How well do first-principles methods describe NaCl-type LaS?

### Entropy at 300 K
| source | value | notes |
|---|---|---|
| lab | 73.2 J/(mol K) | standard entropy, 298.15 K |
| PBEsol | 65.86 J/(K mol LaS) | calculated |

### Lattice constant a
| source | value | notes |
|---|---|---|
| lab | 5.857 Å | rocksalt, powder XRD |
| lab | 5.854 Å | cubic |
| lab | 5.855 Å | - |
| PBE | 5.878 Å | calculated |
| optB88-vdW | 5.88 Å | calculated |
| HSE06 | 5.859 Å | calculated |
| r²SCAN0 | 5.872 Å | calculated |
| MS2 | 5.852 Å | calculated |
| LDA | 5.768 Å | calculated |
| BEEF-vdW | 5.908 Å | calculated |
| revPBE+D3 | 5.793 Å | calculated |
| r2SCAN | 5.889 Å | calculated |
| PBEsol | 5.805 Å | calculated |
| HSEsol | 5.812 Å | calculated |
| PBE0 | 5.859 Å | calculated |
| r²SCANh | 5.881 Å | calculated |
| BLYP | 5.991 Å | calculated |

### Resistivity at 300 K
| source | value | notes |
|---|---|---|
| lab | 30 μΩ cm | NaCl type |
| lab | 25 μΩ cm | 295 K |
| r2SCAN | 18.15 μΩ cm | calculated |
| PBEsol | 14.39 μΩ cm | calculated |